* SnHgCu₂Te₄ in I4̄2m, Te vacancy defect (v(Te)), under the most favorable growth conditions for the defect: r2SCAN+rVV10 with HSE06 band edges (remark: further charges may be stable) energy of defect formation with the Fermi level at the gap centre 1.33 eV
* cubic Sc₂O₃, complex of an O vacancy defect and Zr at the Sc position (v(O)–Zr(Sc)): hybrid DFT (HSE06) (0/-) acceptor level above the valence band 5.27 eV, (0/-) acceptor level below the conduction band 0.43 eV, (-/2-) double acceptor level above the valence band 5.59 eV, (-/2-) double acceptor level below the conduction band 0.11 eV
* Bi₂Ti₃Zr in C2/m: DFT (r2SCAN) Fermi-level DOS projected onto Zr 4d orbitals (per eV per Zr atom) 0.67, Fermi-level DOS projected onto Ti 3d orbitals (per eV per Ti atom) 0.64, Fermi-level DOS projected onto Bi 6s orbitals (per eV per Bi atom) 0.009, Fermi-level DOS projected onto Bi 6p orbitals (per eV per Bi atom) 0.12
* (010) La₆AsTe₃S₂ surface in C2/m, La₂TeS-terminated, with La₂AsTe beneath: r2SCAN+rVV10 surface formation energy 1.03 J/m²
* GaKTe₂ in I4/mcm: PET-OMAD-S (machine-learned potential) softest optical mode frequency at q = 0 (negative if unstable) 54.86 cm⁻¹
* SnInPdBa in R3m: DFT (r2SCAN) dNN(Pd–In) 2.76 angstrom, dNN(Pd–Sn) 2.83 angstrom, dNN(Ba–Pd) 3.33 angstrom
* InMnLa₃S₇ in P6₃: DFT (r2SCAN) shear modulus 28.0 GPa, Young's modulus (Y) 71.5 GPa, ν 0.28, theoretical density 4.69 g/cm3, inverse volume compressibility 53.0 GPa, universal elastic anisotropy (AU) 0.47
* orthorhombic CdCu₂GeSe₄, Sb at the Ge position (Sb(Ge)): r2SCAN with HSE06 band edges luminescence band width at 300 K for capture of a hole by the defect with charge 0 0.21 eV
* Al₂GaNP₂ in P3m1, -1% (0001) biaxial strain: DFT (PBEsol) E_strained − E_unstrained 2.281 meV atom⁻¹, average in-plane stress (σxx + σyy)/2 (tensile > 0) -2.131 GPa
* Fe₉Ta₂Y in R3̄m: DFT (r2SCAN) net spin moment 1.53 μB per atom
* KNb3O8 in Cmcm: HSE06+D3 unit-cell parameter a 3.770 angstrom, b lattice parameter 21.045 angstrom, unit-cell edge length c 8.865 angstrom [expt.: a = 3.799, b = 21.16, c = 8.903 Å (diffraction, on the paper's own axes)]
* AuInSn in R-3m: MACE-MPA-0 (machine-learned potential) softest optical mode frequency at q = 0 (negative if unstable) 35.04 cm⁻¹
* Ag(C₄H₄N₂)(NO₂) in C2/c: r2SCAN+rVV10 mean on-site interatomic force constant (IFC) for Ag 74 N/m, mean on-site interatomic force constant (IFC) for C 820 N/m, mean on-site interatomic force constant (IFC) for O 332 N/m, mean on-site interatomic force constant (IFC) for N 609 N/m, mean on-site interatomic force constant (IFC) for H 233 N/m
* Sn₃Zn₄AgSr₂ in P4̄m2: DFT (r2SCAN) reflectivity at 450 nm 55 %, reflectivity at 550 nm 55 %, reflectivity at 633 nm 52 %, reflectivity at 650 nm 51 %
* Pm-3m BaZrO3(100) on Fm-3m MgSe(100): r2SCAN+rVV10 W_sep 0.824 J/m², shortest nearest-neighbor distance across the interface 2.08 angstrom, interface dipole Δ -1.17 eV
* PtCs₄P₂ in R3̄m: r2SCAN+rVV10 VB1–VB2 splitting in the spin channel of the VBM 0.04 eV
* Ni₂MgO₅ in Cmcm, spin polarisation off: vdW-DF calculated band gap Eg 0.00 eV
* ScIrZn4 in F-43m: hybrid DFT (HSE06) calculated band gap Eg 0.99 eV
* Pt₄Y₂Ge₃Si in P4̄m2: DFT (r2SCAN) N(EF) with SOC 0.46 per eV per atom
* rutile-type NiF₂: r2SCAN+U ΔE_hull 0.0 meV atom⁻¹, theoretical density 4.81 g/cm3 [expt.: density = 4.815 g/cm³ (rutile, 300 K, X-ray density)]
* SrCsP in P4/nmm: DFT (PBEsol) bulk modulus B0 21 GPa
* SnAuAgSrS₄ in I4̄: r2SCAN+rVV10 calculated band gap Eg 0.00 eV
* KBa2Nb3O10 in P4/mmm: DFT (r2SCAN) me* 0.45 mₑ
* RbLiTb2S4 in Cmcm: DFT (r2SCAN) mean Bader effective charge QB of Rb 0.82 e, mean Bader effective charge QB of Li 0.87 e, mean Bader effective charge QB of Tb 1.97 e, mean Bader effective charge QB of S -1.40 e
* In₈Au₂PdNi in I4/mmm: DFT (PBEsol) (remark: without LO-TO splitting) highest phonon wavenumber at q = 0 (without LO–TO splitting) 182 cm⁻¹
* Fe5Rh3 in Cmmm: DFT (r2SCAN) fractional change in magnetic moment per fractional change in volume 0.30, inverse volume compressibility 209 GPa
* GaPt₄V₅ in P4/mmm: DFT (r2SCAN) dNN(V–Pt) 2.70 angstrom, first-neighbor distance r(Ga–Ga) 2.71 angstrom, first-neighbor distance r(Pt–Pt) 2.71 angstrom, first-neighbor distance r(V–V) 2.71 angstrom
* Cd₄Rh₃Li in I4/mmm: DFT (r2SCAN) unscreened Drude ħω_p 4.86 eV, minimum Drude plasma frequency over polarization directions 4.56 eV, lowest-energy plasmon 10.83 eV, negative of the ratio of the real to the imaginary part of the permittivity at 633 nm 0.50, αs (opaque sample) 40 %, daylight transmittance of a 10 nm film 35 %
* zircon (ZrSiO₄), complex of P at the Si position and N at the O position (P(Si)–N(O)): PBE0 (2+/+) double donor level above the valence band 1.44 eV, (+/0) donor level above the valence band 2.08 eV, (0/2-) transition level above the valence band 6.41 eV
* CuS2F in C2221: r2SCAN+rVV10 number of electrons in occupied 3d states per Cu atom 9.5, centre of gravity of the occupied Cu 3d states with respect to the Fermi energy -2.54 eV, number of electrons in occupied 3p states per S atom 4.0, centre of gravity of the occupied S 3p states with respect to the Fermi energy -4.22 eV, number of electrons in occupied 2p states per F atom 5.7, centre of gravity of the occupied F 2p states with respect to the Fermi energy -4.44 eV
* Ga5P3Se2S in Pmm2, at 300 K: DFT (r2SCAN) lattice thermal conductivity along the a axis within a single 100 nm grain 12 W/m·K, single-grain lattice thermal conductivity κl (b axis, 100 nm grain) 4.6 W/m·K, c-axis lattice thermal conductivity of a single 100 nm grain 5.5 W/m·K
* ZnCrSnSe4 in Imma: DFT (r2SCAN) volume 23.3 Å3/atom